First-principles data

DFT (r2SCAN) run on SiO2 (I-42d) finished: V/N = 14.9 Å3/atom [measured: SiO2 (P3121): volume 12.62 Å³/atom (diffraction)]
EAM (force field) run on PtAu (R-3m) finished: V/N = 16.0 Å3/atom
DFT-PBEsol run on CaZn2Sb2 (P-3m1) finished: V/N = 24.8 Å3/atom [measured: volume 25.50 Å³/atom (diffraction)]
r2SCAN+rVV10 run on ZrCl (P-3m1) finished: V/N = 22.1 Å3/atom [measured: ZrCl (R-3m): volume 22.37 Å³/atom (diffraction)]
DFT (r2SCAN) run on LaFe5O12 (P-31m) finished: V/N = 10.5 Å3/atom
r2SCAN+SOC run on YGa2 (P6/mmm), pressure: 2 GPa finished: V/N = 20.3 Å3/atom [measured: YGa2 (P6/mmm) at ambient pressure: volume 21.10 Å³/atom (diffraction)]
DFT (r2SCAN) run on Mg2Be2As3 (R-3m) finished: V/N = 17.2 Å3/atom
MEAM (force field) run on 2H-SiC (P63mc), -1.6% biaxial strain in the (11-20) plane finished: V/N = 10.1 Å3/atom [measured: unstrained SiC (P63mc): volume 10.34 Å³/atom (diffraction)]
WC run on B1 InN finished: V/N = 12.5 Å3/atom [measured: InN (P63mc): volume 15.39 Å³/atom (diffraction)]
GFN1-xTB (tight binding) run on BP (P-6m2) (remark: doubtful: it relaxed to a cell whose proportions differ from the given one's by over 8%) finished: V/N = 11.0 Å3/atom [measured: BP (F-43m): volume 11.68 Å³/atom (diffraction)]
DFT (r2SCAN) run on Lu2ScAu2 (P4/mbm) finished: V/N = 22.8 Å3/atom
DFT-PBEsol run on L12 HfIr3 finished: V/N = 15.1 Å3/atom [measured: volume 15.13 Å³/atom (diffraction)]
DFT (r2SCAN) run on Zr2GeSb3 (P-4m2) finished: V/N = 22.7 Å3/atom
DFT (r2SCAN) run on AgAu (P4/nmm) finished: V/N = 17.4 Å3/atom
DFT-PBEsol run on BaRe2P2 (I4/mmm) finished: V/N = 19.8 Å3/atom
DFT (r2SCAN) run on BaNiAsH (P4/nmm) finished: V/N = 19.8 Å3/atom